FeSc₇W₁₂O₄₈ [#1], pH: 7 by a Pourbaix diagram (r²SCAN, with tabulated energies of ions and oxides) => driving force to decompose in water at pH 7 and 1.23 V 0.04 eV per atom, share of its atoms other than O and H that dissolve or leave as gas at pH 7 and 1.23 V 54 %, volume of the solids with oxygen that it turns into at pH 7 and 1.23 V, over its own 0.2
GaNb₇O₁₂ [#2], pH: 7 by a Pourbaix diagram (r²SCAN, with tabulated energies of ions and oxides) => driving force to decompose in water at pH 7 and 1.23 V 1.16 eV per atom, share of its atoms other than O and H that dissolve or leave as gas at pH 7 and 1.23 V 0.00 %, volume of the solids with oxygen that it turns into at pH 7 and 1.23 V, over its own 1.2